Simulation summary

crystal & symmetry & case & theory & result & measured \\
\hline
YPtI & R-3m & - & r2SCAN+rVV10 & density 7.79 g/cm3; decomposition energy (negative if stable) 162 meV atom⁻¹; cohesion energy 5.23 eV per atom & - \\
Nb-doped WS2 (10^19 cm⁻³) grown at 900 °C with an anion share of 0.7 & - & - & VASP (PBEsol) & log₁₀(p/cm⁻³) 18.40; dopant supersaturation -0.957 eV & - \\
rock-salt lithium chloride & - & +3% biaxial strain parallel to (110) & LDA & volume 16.1 Å³ per atom & unstrained LiCl (Fm-3m): volume 17.00 Å³/atom (diffraction) \\
PbSb2Te4 & No. 166 & - & r2SCAN+rVV10, an upper bound & energy gain from the polar distortion 0.0 meV atom⁻¹; energy barrier for polarization reversal 0.0 meV atom⁻¹ & - \\
CaPb3Cl8 & R-3m & - & HSE06+D3 & formation enthalpy -1.60 eV per atom & - \\
LiSO3F (lithium fluorosulfonate) & No. 12 & - & rev-vdW-DF2 & net magnetization 0.00 Bohr magnetons per atom & - \\
TiRh2In & No. 225 & - & LDA & volume 14.9 Å³ per atom & - \\
RhAgCu2 & No. 123 & in the unit cell of NiAgCu2 & r²SCAN & lowest q = 0 optical phonon frequency ν_opt (minus sign if imaginary) 144.0 1/cm & - \\
TlGaO2 & No. 19 & - & r²SCAN & net magnetization 0.00 Bohr magnetons per atom & - \\
YCuSe2 & No. 14 & - & HSEsol & theoretical min. direct gap 1.80 eV; density 6.29 g/cm3; decomposition energy (negative if stable) -6 meV atom⁻¹ & YCuSe2 (trigonal, P-3): density 5.57 g/cm³ (X-ray) \\
Ni5O2(OH)6 & No. 229 & - & r²SCAN & theoretical band gap 1.65 eV & - \\
TaVW2 & F-43m & - & r²SCAN & B0 257 GPa & - \\